CsTbZnSe3 in #63 / r²SCAN+rVV10 / formation energy -1.67 eV/atom
fcc Pb (110)/rhombohedral CaPtF6 (11-20), lattice match 2 / r²SCAN+rVV10 with HSE06 band edges (remark: this method failed a lab check: a barrier's change between two metals on one substrate) / electron Schottky barrier 1.72 eV / hole Schottky barrier 2.93 eV
ZrFe4B2 in #136 / DFT (r2SCAN) / width of the energy range where the principal components of Re ε differ in sign 0.00 eV / average imaginary part of the interband relative permittivity (800–2500 nm) 42
marcasite-type RuSb2 in Pnnm / HSEsol / calculated direct gap Eg^dir 0.91 eV [measured: smallest direct gap 0.79 eV (orthorhombic marcasite-type, single crystal, along c, infrared reflectivity)]
Li3CrU2S6 in #2 / DFT (r2SCAN) / calculated Eg 0.11 eV
CaTe2 in #140 / PET-OMAD-S (machine-learned potential) / volume per atom 29.8 Å3/atom
NaTlUF6 in #163 / r²SCAN+U / E above hull 99 meV per atom / calculated density 5.29 g/cc
Sn (100) on top of KBr (001) (rock salt type) / r²SCAN+rVV10 with HSE06 band edges / electron Schottky barrier 2.81 eV
TiMo2GaC2 in P63/mmc / hybrid DFT (HSE06) (remark: without LO-TO splitting) / maximum zone-center phonon frequency (no LO-TO splitting) 759 cm-1
Pd13Cu3 in Amm2 / r²SCAN + spin-orbit coupling / total spin magnetisation (μ₀M_spin) 0.16 T
Y6Pd5Ga in #65 / DFT (r2SCAN) / formation energy -0.84 eV/atom
SiSTe in #166, +1.5% (0001) biaxial strain / HSE06+D3(BJ) / volume per atom 21.4 Å3/atom
Zr3N2 in #71 / DFT (r2SCAN) / Zr root mean square displacement (1D RMSD) at 0 K 0.033 Å / N root mean square displacement (1D RMSD) at 0 K 0.052 Å
Al4CO4 in Cmc21, Al vacancy, site 8b at 0.23 0.34 0.79 / r²SCAN with HSE06 band edges (remark: further charges may be stable) / emission linewidth at 300 K for hole capture by the 0 charge state 0.84 eV
Sc2IrAl3 in P63/mmc / DFT (r2SCAN) / Sc 3d PDOS at EF (states/eV/Sc atom) 0.42 / Ir 5d PDOS at EF (states/eV/Ir atom) 0.16 / Al 3p PDOS at EF (states/eV/Al atom) 0.091
Ti2NbRh3 in #123, neutral antisite Rh on the Ti sublattice, relative to the pure elements, supercell of 24 atoms / DFT-PBEsol (remark: doubtful) / formation enthalpy 0.98 eV